Computed values

Crystal  Space group  Case  Theory  Result  measured
strontium fluorotitanate (SrTiF6)  Fm-3m  -  PBE0  formation energy -3.85 eV per atom  -
ScAl2O3N  R3m  -  r2SCAN  electronic permittivity 3.89; lowest optical vibration 174 cm⁻¹; highest vibration at Γ, with the longitudinal shift 852 cm⁻¹; largest principal refractive index 1.99; largest principal Born charge of Sc 4.14 e  -
TiPdGe  F-43m  at 20 GPa  HSE03  calculated band gap 0.98 eV  -
AcAu2In  Fm-3m  -  r2SCAN  formation energy -0.71 eV per atom  -
Lu2ScZn9  P-3m1  -  RPBE  density of states within about 0.4 eV of the Fermi level 0.664 states/eV per atom  -
Mo2CH  P-3m1  -  r2SCAN  bulk modulus 270 GPa  -
Zr2TaC2N  P-3m1  -  LDA  formation energy -1.34 eV per atom  -
ZrNbC2  P4/mmm  -  PET-OMAD-S (machine-learned potential)  volume 11.8 Å³ per atom  -
YAlN2  P3m1  -  PBEsol  lattice constant a 3.462 Å; lattice constant c 5.433 Å; density 4.237 g/cm³; mean distance to the nearest neighbour 1.978 Å; shortest distance from Al to its first shell of neighbours 1.858 Å; longest distance from Al to its first shell of neighbours 2.056 Å  -
Ti2FeNi  P4/mmm  -  r2SCAN  density 6.55 g/cm³; energy above competing phases 21 meV/atom; cohesive energy 4.96 eV/atom; states at Fermi level 0.92 per eV per atom  -
Li6BeO4  Cmcm  -  HSE06  calculated band gap 7.07 eV  -
Li4Sr3Si2N6  C2/m  -  r2SCAN  calculated least direct gap 2.56 eV  -
monoclinic lanthanum orthoborate  -  temperature: 300  Boltzmann equation in PET-MAD (on a structure that the potential relaxed and DFT didn't)  free path beyond which half of the heat is carried at 300 K by the Boltzmann equation in a learned potential 6.3 nm  -
BaZnSe2  I-42d  -  HSEsol  calculated least direct gap 2.37 eV; density 5.49 g/cm³; energy above competing phases 110 meV/atom  -
β-gallium(II) selenide  P6_3/mmc  -  HSE06  calculated band gap 1.66 eV  band gap 1.92 eV (powder, diffuse reflectance)
Fe5CoNi4(110) slab  P2/m  film thickness 6.4 Å  PBEsol  density of states within about 0.2 eV of the Fermi level 0.982 states/eV per atom; spin polarisation near the Fermi level -60.60 %; largest spin moment on one atom 2.884 μB  -